alpha-Al2O3 (R-3c)
functional: r2SCAN
strongest Raman line: 418 cm-1
mean electronic permittivity: 3.06
experiment: electronic permittivity = 3.1 (single crystal, 300 K)

Cu2MgSiSeS3 (Cm)
functional: r2SCAN
strongest Raman line: 274 cm-1
strongest Raman line percent of area: 18
strongest Raman line efficiency: 780 ×10⁻⁹ per cm per sr
total Raman efficiency: 4200 ×10⁻⁹ per cm per sr
mean electronic permittivity: 6.32

AsBaMgSbSr (Cmc21)
functional: r2SCAN+rVV10 and r2SCAN
strongest Raman line: 124 cm-1
strongest Raman line percent of area: 21
strongest Raman line efficiency: 900 ×10⁻⁹ per cm per sr
total Raman efficiency: 4200 ×10⁻⁹ per cm per sr
mean electronic permittivity: 8.41

beta-TeO2 (Pbca)
functional: r2SCAN+rVV10 and r2SCAN
strongest Raman line: 656 cm-1
strongest Raman line percent of area: 23
strongest Raman line efficiency: 1100 ×10⁻⁹ per cm per sr
total Raman efficiency: 4900 ×10⁻⁹ per cm per sr
mean electronic permittivity: 4.83
experiment: TeO2 (alpha, tetragonal paratellurite, P41212): electronic permittivity = 5.38 (single crystal, along c, 300 K, FT-IR reflectance)

Rb2Te2 (P-62m)
functional: r2SCAN+rVV10 and r2SCAN
strongest Raman line: 170 cm-1
strongest Raman line percent of area: 67
strongest Raman line efficiency: 13000 ×10⁻⁹ per cm per sr
total Raman efficiency: 19000 ×10⁻⁹ per cm per sr
mean electronic permittivity: 4.00

monoclinic SiAs (C2/m)
functional: r2SCAN+rVV10 and r2SCAN
strongest Raman line: 166 cm-1
strongest Raman line percent of area: 30
strongest Raman line efficiency: 4200 ×10⁻⁹ per cm per sr
total Raman efficiency: 14000 ×10⁻⁹ per cm per sr
mean electronic permittivity: 9.47

ordered In0.25Al0.75P (P-43m)
functional: r2SCAN
strongest Raman line: 351 cm-1
strongest Raman line percent of area: 48
strongest Raman line efficiency: 770 ×10⁻⁹ per cm per sr
total Raman efficiency: 1600 ×10⁻⁹ per cm per sr
mean electronic permittivity: 7.85

Bi2TeS2 (R3m)
functional: r2SCAN+rVV10 and r2SCAN
strongest Raman line: 244 cm-1
strongest Raman line percent of area: 23
strongest Raman line efficiency: 30000 ×10⁻⁹ per cm per sr
total Raman efficiency: 130000 ×10⁻⁹ per cm per sr
mean electronic permittivity: 14.99

Cu4Te4Ti (I-42m)
functional: r2SCAN
strongest Raman line: 191 cm-1
strongest Raman line percent of area: 50
strongest Raman line efficiency: 21000 ×10⁻⁹ per cm per sr
total Raman efficiency: 41000 ×10⁻⁹ per cm per sr
mean electronic permittivity: 11.85

O6SiSrTe (P312)
functional: r2SCAN
strongest Raman line: 745 cm-1
strongest Raman line percent of area: 65
strongest Raman line efficiency: 290 ×10⁻⁹ per cm per sr
total Raman efficiency: 450 ×10⁻⁹ per cm per sr
mean electronic permittivity: 3.14

Cs2H6TeO6Cl2 (P21/c)
functional: r2SCAN
strongest Raman line: 630 cm-1
strongest Raman line percent of area: 25
strongest Raman line efficiency: 120 ×10⁻⁹ per cm per sr
total Raman efficiency: 480 ×10⁻⁹ per cm per sr
mean electronic permittivity: 2.60

ordered Cd0.5Zn0.5S (P-4m2)
functional: r2SCAN
strongest Raman line: 70 cm-1
strongest Raman line percent of area: 45
strongest Raman line efficiency: 150 ×10⁻⁹ per cm per sr
total Raman efficiency: 340 ×10⁻⁹ per cm per sr
mean electronic permittivity: 5.50

Rb2Cr2O7 (C2/c)
functional: r2SCAN
strongest Raman line: 980 cm-1
strongest Raman line percent of area: 21
strongest Raman line efficiency: 140 ×10⁻⁹ per cm per sr
total Raman efficiency: 660 ×10⁻⁹ per cm per sr
mean electronic permittivity: 2.76

Sr4Sn4O11 (P1)
functional: r2SCAN
strongest Raman line: 507 cm-1
strongest Raman line percent of area: 20
strongest Raman line efficiency: 7900 ×10⁻⁹ per cm per sr
total Raman efficiency: 40000 ×10⁻⁹ per cm per sr
mean electronic permittivity: 5.06

dolomite-type B2BaO6Ti
functional: r2SCAN
strongest Raman line: 1233 cm-1
strongest Raman line percent of area: 34
strongest Raman line efficiency: 250 ×10⁻⁹ per cm per sr
total Raman efficiency: 750 ×10⁻⁹ per cm per sr
mean electronic permittivity: 3.82

Ba4Cl6O (P63mc)
functional: r2SCAN+rVV10 and r2SCAN
strongest Raman line: 190 cm-1
strongest Raman line percent of area: 18
strongest Raman line efficiency: 31 ×10⁻⁹ per cm per sr
total Raman efficiency: 170 ×10⁻⁹ per cm per sr
mean electronic permittivity: 3.00

theta-TaN (P-6m2)
functional: r2SCAN
strongest Raman line: 530 cm-1

β-GaTe
functional: r2SCAN+rVV10 and r2SCAN
strongest Raman line: 103 cm-1
strongest Raman line percent of area: 94
strongest Raman line efficiency: 9500 ×10⁻⁹ per cm per sr
total Raman efficiency: 10000 ×10⁻⁹ per cm per sr
mean electronic permittivity: 8.43
experiment: GaTe (C2/m): electronic permittivity = 6.2

BS3Tb (Pna21)
functional: r2SCAN
strongest Raman line: 423 cm-1
strongest Raman line percent of area: 15
strongest Raman line efficiency: 220 ×10⁻⁹ per cm per sr
total Raman efficiency: 1500 ×10⁻⁹ per cm per sr
mean electronic permittivity: 6.24